Simulation summary

| Compound | Symmetry | System | experiment | Method | Remark | Result |
|---|---|---|---|---|---|---|
| tetragonal intermetallic Au<sub>2</sub>AgZn | P4/mmm, tetragonal | pressurized to 4 GPa | - | r2SCAN | - | lattice constant a 2.947 Å; lattice constant c 7.388 Å; density 14.68 g/cm³; mean distance to the nearest neighbour 2.734 Å; shortest distance from Au to its first shell of neighbours 2.682 Å; longest distance from Au to its first shell of neighbours 2.947 Å |
| tetragonal intermetallic Ca<sub>2</sub>PdSn<sub>8</sub> | P4/mmm, tetragonal | - | - | r2SCAN | - | mean Bader basin volume (Ca) 14.4 Å³; mean Bader basin volume (Pd) 20.7 Å³; mean Bader basin volume (Sn) 29.1 Å³ |
| rhombohedral intermetallic CoCuAl<sub>4</sub> | R-3m, rhombohedral | at the lattice parameters of PtCuAl<sub>4</sub> | - | r2SCAN | - | density of states within about 0.2 eV of the Fermi level 0.495 states/eV per atom; Drude plasma energy (mean over directions) 6.093 eV; Drude plasma energy (in the basal plane) 6.459 eV; Drude plasma energy (along c) 5.286 eV; resistivity times mean free path, ρλ (mean over directions) 9.789 10⁻¹⁶ Ω m²; resistivity times mean free path, ρλ (in the basal plane) 8.971 10⁻¹⁶ Ω m² |
| EuAgBi | P63/mmc | - | - | r2SCAN+rVV10 | - | interband ε2 (3 eV) 14; interband ε2 (5 eV) 6.9 |
| amorphous W<sub>71</sub>Al<sub>29</sub> alloy | - | - | - | r2SCAN | a learned potential made the glass; some cells are partly ordered | harmonic heat capacity (100 K) 0.109 J/(g K); harmonic heat capacity (150 K) 0.137 J/(g K); harmonic heat capacity (200 K) 0.153 J/(g K); harmonic heat capacity (250 K) 0.161 J/(g K); harmonic heat capacity (300 K) 0.166 J/(g K); harmonic heat capacity (400 K) 0.172 J/(g K) |
| orthorhombic intermetallic MgIn<sub>5</sub>Sn<sub>2</sub> | Pbam, orthorhombic | - | - | r2SCAN | - | states at the Fermi level per eV per atom of its element (In 5s) 0.15; states at the Fermi level per eV per atom of its element (In 5p) 0.29; states at the Fermi level per eV per atom of its element (Sn 5s) 0.081; states at the Fermi level per eV per atom of its element (Sn 5p) 0.51 |
| hexagonal intermetallic La<sub>3</sub>NiPt<sub>2</sub>In<sub>3</sub> | P-62m, hexagonal | - | - | PBEsol with spin–orbit coupling | - | highest phonon energy 24 meV |
| orthorhombic CuCrSnS<sub>4</sub> (copper chromium tin sulfide) | Imma, orthorhombic | - | - | r2SCAN | - | highest phonon frequency 380 cm-1; mean phonon frequency 224 cm-1; Debye temperature of the mean phonon frequency 430 K; widest phonon gap 0 cm-1; zero point energy 41.7 meV/atom; isochoric specific heat at 298 K 0.432 J/(g K) |
| monoclinic K<sub>2</sub>S<sub>7</sub>Sb<sub>4</sub> | C2/c, monoclinic | - | - | r2SCAN+rVV10 | - | elastic constant (C44) 12.6 GPa; elastic constant (C55) 17.4 GPa; elastic constant (C66) 9.6 GPa; elastic constant (C15) -9.7 GPa; elastic constant (C25) -0.2 GPa; elastic constant (C35) -3.2 GPa |
| CaZn3O4 | Cm | at 300 K | - | r2SCAN | - | cubic forces at classical thermal displacements percent of harmonic 22; four phonon percent of heat carrying phonons scattering 8; tunnelling percent of conductivity 2 |
| Pnma Sn2S3(001) on C2/c CaAl4O7(100) | - | - | - | r2SCAN+rVV10 | - | work of separation 0.48 J/m²; shortest distance across 2.09 Å; interface dipole 1.90 eV |
| Ba2Mn2As2O | C2/m | - | - | r2SCAN | - | nearest neighbours (Mn–O) 2.02 Å; nearest neighbours (Mn–As) 2.56 Å; nearest neighbours (Ba–O) 2.89 Å |
| Rb2ReBr2Cl4 | I4/mmm | - | - | r2SCAN+rVV10 shifted to the HSE06 gap | - | onset of direct absorption at 1 per μm 3.18 eV; theoretical onset above band gap 0.27 eV; onset of direct absorption at 10 per μm 3.23 eV; direct absorption at 589 nm 0.00 per μm; efficiency of an ideal solar cell 0.5 μm thick by direct absorption 1.5 % |
| orthorhombic germanium monosulfide | Pnma, orthorhombic | - | a = 10.481, b = 3.646, c = 4.299 Å (diffraction, on the paper's own axes) | B3LYP | - | lattice constant a 12.362 Å; lattice constant b 3.628 Å; lattice constant c 4.903 Å |
| film of tetragonal CuGaTe<sub>2</sub>(110) on rhombohedral RbHoS<sub>2</sub>(10-14) | - | - | - | r2SCAN+rVV10 with HSE06 band edges | 4f levels left out | valence offset (film less substrate) 1.40 eV; conduction offset (film less substrate) -0.55 eV |
| rhombohedral zirconium disulfide (ZrS<sub>2</sub>) | R-3m, rhombohedral | - | - | r2SCAN with spin–orbit coupling | The undoped crystal's own electrons and holes change the coefficient by 10 μV/K or more up to 10¹⁸ per cm³ at 900 K, and the second set's often at heavier doping and lower temperature too. Those values hang on the gap, and on giving electrons and holes the same relaxation time. r2SCAN usually makes a gap too narrow. HSE06 gives these bands a gap of 1.58 eV | undoped Seebeck coefficient (a, 600 K) -606 μV/K; undoped Seebeck coefficient (a, 900 K) -365 μV/K; undoped Seebeck coefficient (c, 600 K) 316 μV/K; undoped Seebeck coefficient (c, 900 K) 201 μV/K |
| orthorhombic LuScB<sub>4</sub> (lutetium scandium boride) | Pmmm, orthorhombic | - | - | PET-OMat-S (machine-learned potential) | - | highest zone-centre vibration of the computed cell 764.2 cm⁻¹; energy of mixing from ScB2 and LuB2 in the P6/mmm structure 10.87 meV/atom |
| tetragonal CuRuO<sub>4</sub> (copper ruthenium oxide) | I4<sub>1</sub>/a, tetragonal | - | - | r2SCAN+rVV10 | - | energy of formation -0.8 eV/atom |
| tetragonal SrCo<sub>2</sub>CuO<sub>4</sub> (strontium cobalt copper oxide) | P4/mmm, tetragonal | - | - | HSE06 | doubtful: the cell isn't fully relaxed | highest zone-centre vibration of the computed cell 686.1 cm⁻¹; largest spin moment on one atom 2.649 μB |
| cubic intermetallic TiPdZn<sub>2</sub> | F-43m, cubic | - | - | r2SCAN | - | absorption of a small sphere in water (400 to 700 nm) 16 μm²/μm³; absorption of a small sphere in water (700 to 1350 nm) 4.5 μm²/μm³ |
| rhombohedral intermetallic Sc<sub>2</sub>MgZrRh<sub>4</sub> | R-3m, rhombohedral | - | - | r2SCAN | - | absorption of a small sphere in water (400 to 700 nm) 18 μm²/μm³; absorption of a small sphere in water (700 to 1350 nm) 5.5 μm²/μm³ |
| trigonal GdO<sub>8</sub>Se<sub>2</sub>Tl | P-3m1, trigonal | - | - | r2SCAN with spin–orbit coupling | - | spin magnetisation 0.36 T |
| tetragonal RbCoSe<sub>2</sub> (rubidium cobalt selenide) | I-4m2, tetragonal | - | - | HSE06 | - | theoretical band gap 0.0 eV |
| triclinic C<sub>18</sub>H<sub>20</sub>N<sub>2</sub>NiO<sub>4</sub> | P-1, triclinic | - | - | r2SCAN+rVV10 | - | mean Bader basin volume (N) 10.9 Å³; mean Bader basin volume (H) 5.9 Å³; mean Bader basin volume (Ni) 11.6 Å³; mean Bader basin volume (C) 9.5 Å³; mean Bader basin volume (O) 13.8 Å³ |
| Pd2Si | P63/mmc | at 5 GPa | - | PBEsol | - | density of states within about 0.2 eV of the Fermi level 0.430 states/eV per atom |
| rhombohedral ordered MgIn<sub>0.5</sub>Al<sub>0.5</sub> | R-3m, rhombohedral | - | - | r2SCAN | - | resistivity times mean free path along worst axis 9.99 ×10⁻¹⁶ Ω m² |
| orthorhombic Dy<sub>3</sub>ReO<sub>7</sub> (dysprosium rhenium oxide) | C222<sub>1</sub>, orthorhombic | - | - | r2SCAN shifted to the HSE06 gap | - | refractive index at long wavelengths 2.12; electronic permittivity 4.48; refractive index at 589 nm 2.24; birefringence at long wavelengths 0.048; birefringence at 589 nm 0.154; onset of direct absorption at 1 per μm 2.02 eV |
| monoclinic intermetallic Ba<sub>3</sub>In<sub>4</sub>Sn<sub>7</sub> | C2/m, monoclinic | - | - | r2SCAN | - | states at the Fermi level 0.36 per eV per atom |
| rhombohedral K<sub>3</sub>Bi<sub>3</sub>SnS<sub>8</sub> (potassium bismuth tin sulfide) | R-3m, rhombohedral | - | - | r2SCAN+rVV10 | - | band centre from the valence band top (filled shells, Sn 5s) -7.58 eV; electrons per atom (filled shells, Sn 5p) 2.0; electrons per atom (filled shells, S 3p) 4.8; band centre from the valence band top (filled shells, S 3p) -1.88 eV |
| CdY2Ag | Fm-3m | - | - | r2SCAN | - | elastic constant C44 38.97 GPa; Poisson's ratio (Hill average) 0.313; longitudinal speed of sound in a polycrystal 3.976 km/s; transverse speed of sound in a polycrystal 2.075 km/s; elastic Debye temperature 236.5 K |
| hexagonal Sc<sub>6</sub>PtTe<sub>2</sub> (scandium platinum telluride) | P-62m, hexagonal | - | - | r2SCAN | - | net moment 0.1 μB/atom |
| orthorhombic AsScSe | Pnma, orthorhombic | - | - | r2SCAN | - | field gradient Vzz (Sc) 0.96 ×10²¹ V/m²; field gradient's asymmetry (Sc) 0.98; quadrupole coupling size (Sc) 5.09 MHz; highest NQR line (Sc) 0.978 MHz; field gradient Vzz (As) -25.1 ×10²¹ V/m²; field gradient's asymmetry (As) 0.26 |